Calculated properties

According to r2SCAN+rVV10, low leucite (KAlSi₂O₆) (remark: without LO-TO splitting) has a highest optical phonon frequency at Γ of 1152 cm^-1.

According to r2SCAN+U+rVV10, CoReO₄ (No. 65) has a crystal density of 8.08 g/cm^3.

At the r2SCAN level, Cu2AlRhO4 (P2/m) shows a net magnetic moment μ of 0.00 Bohr magnetons per atom.

At the SevenNet-l3i5 (machine-learned potential) level, beta-NiZn (No. 221) shows a structural energy difference relative to the P4/mmm form of 5.19 meV atom⁻¹.

According to GW (G0W0 from PBE), MgCN₂ (No. 166) ((0001) plane strained biaxially by +2.4%) has a computed energy gap of 6.06 eV.

In the lab, unstrained Tl4V2O7 (P-3m1) shows a volume of 18.17 Å³/atom (293 K, diffraction). According to PET-MAD-S 1.6 (machine-learned potential), Tl₄V₂O₇ (No. 164) (+2% uniaxial strain parallel to [1-100]) has a cell volume per atom of 18.5 Å³ per atom.

According to HSE06, Rb₂KScF₆ (No. 146) has a computed smallest direct gap of 8.60 eV.

When LaS (Fm-3m) is measured, the volume is 25.08 Å³/atom (diffraction). At the r2SCAN level, rock-salt LaS (Fm-3m) shows a cell volume per atom of 25.5 Å³ per atom.

At the r2SCAN+rVV10 level, Cs₃LiAg₂Te₃ (No. 38) (remark: without LO-TO splitting) shows a highest optical phonon frequency at Γ of 346 cm^-1.

In experiments on CrS (P63/mmc), the volume is 14.81 Å³/atom (diffraction). According to r2SCANh, CrS (P4/nmm) has a cell volume per atom of 20.4 Å³ per atom.

According to LDA, a 2D form of PbSnO₂ (No. 74) (2-layer slab) has an energy of cleavage of 0.40 J/m^2.

At the r2SCAN level, Na₂Sr₂Ti₄VSi₂O₁₆(PO₄) (No. 5) shows a modulus of rigidity (G) of 47 GPa and a Young's modulus (Y) of 122 GPa.

At the r2SCAN level, Lu2CoIn (Fm-3m) shows a net magnetic moment μ of 0.00 Bohr magnetons per atom.

At the r2SCAN+rVV10 level, GeSe (No. 63) shows a net magnetic moment μ of 0.00 Bohr magnetons per atom.

At the r2SCAN level, DyPtGa (No. 62) shows a formation energy from the elements of -1.22 eV/atom.

At the AM05 level, LuNi₂Sn (No. 225) (in the LuPd₂Sn lattice) shows a density of states N(E) averaged over approximately EF ± 0.2 eV of 0.746 states/eV per atom, a Fermi-surface average of vF of 3.755 10⁵ m/s and a maximum site-projected spin moment of 0.000 Bohr magnetons.

According to PBE, the Hf_Ti defect in C54 TiSi₂ (No. 70) (1 out of 12) has an a of 4.825 angstrom, a cell parameter along the b axis of 8.292 angstrom, a lattice constant c of 8.603 angstrom, a ⟨d⟩ from the doped site to its 10 NNs of 2.741 angstrom and a per-atom volume change ΔV/V0 of 1.302 %.

According to HSE06, Ba2PtHfO6 (Fm-3m) has a computed smallest direct gap of 3.54 eV and a crystal density of 9.09 g/cm^3.

Experiment gives PbSnO3 (phase not stated) a density of 8.1 g/cm³. According to PBEsol, PbSnO₃ (No. 155) has a crystal density of 8.356 g/cm^3, an average nearest-neighbour interatomic distance of 2.160 angstrom, an a of 5.889 angstrom, a lattice constant c of 14.84 angstrom and an avg. NN distance at the Pb site (6 neighbors) of 2.562 angstrom.

According to PBEsol, orthorhombic OsB₂ (No. 59) ((010) plane strained biaxially by +2.4%) has a d_max from Os to its first coordination shell of 2.338 angstrom and a lattice strain Δd/d0 of the (010) planes of -1.530 %.

According to r2SCAN, MoAs2P2 (C2/c) has a net magnetic moment μ of 0.00 Bohr magnetons per atom.

According to r2SCAN, TaWMoN₃ (No. 156) has a density of states N(E) averaged over approximately EF ± 0.2 eV of 0.447 states/eV per atom, a Hill shear modulus of 181.7 GPa, a Hill Young's modulus EH of 468.5 GPa, an elastic stiffness c11 of 654.5 GPa, an elastic stiffness c12 of 180.6 GPa and an elastic stiffness c13 of 237.2 GPa.

According to PBE, ZrVP (No. 62) has a crystal density of 6.24 g/cm^3, an E_hull (compound itself excluded from the hull) of -118 meV atom⁻¹, a cohesive energy per atom of 6.16 eV/atom and a DOS at EF of 0.52 per eV per atom.

As measured, unstrained AlAs (F-43m) has an electron mass of 0.71 m_e (low temperature). According to LDA, cubic AlAs (+0.5% uniaxial strain parallel to [001]) (remark: doubtful) has an electron effective mass of 0.31 mₑ.

According to PBE, InBr (No. 63) (in the InI lattice) has a directionally averaged hole effective mass (harmonic mean) of 0.491 mₑ.

According to PBEsol, ScZnInO₄(11-20) (No. 160) (film 8.5 angstroms in thickness) has a CBM depth below vacuum of 3.52 eV.

According to PBE, AgCuCoSn (No. 25) has a density of states N(E) averaged over approximately EF ± 0.2 eV of 0.443 states/eV per atom.

At the PBEsol level, PdS (No. 131) shows a lowest zone-centre optic mode frequency (negative when imaginary) of 110.7 cm^-1.

According to r2SCAN, Zr₂Pd₂Sn (No. 136) has a computed energy gap of 0.00 eV.

According to PBE, V₃CdN (No. 221) has a density of states N(E) averaged over approximately EF ± 0.2 eV of 1.419 states/eV per atom.

At the PBE level, Na₂PtO₂ (No. 71) ((001) plane strained biaxially by -2.4%) shows an electron effective mass of 0.84 mₑ.

According to PBEsol, Heusler YPd₂In has a crystal density of 9.232 g/cm^3, an average nearest-neighbour interatomic distance of 2.898 angstrom, an a of 6.692 angstrom and an avg. NN distance at the In site (8 neighbors) of 2.898 angstrom.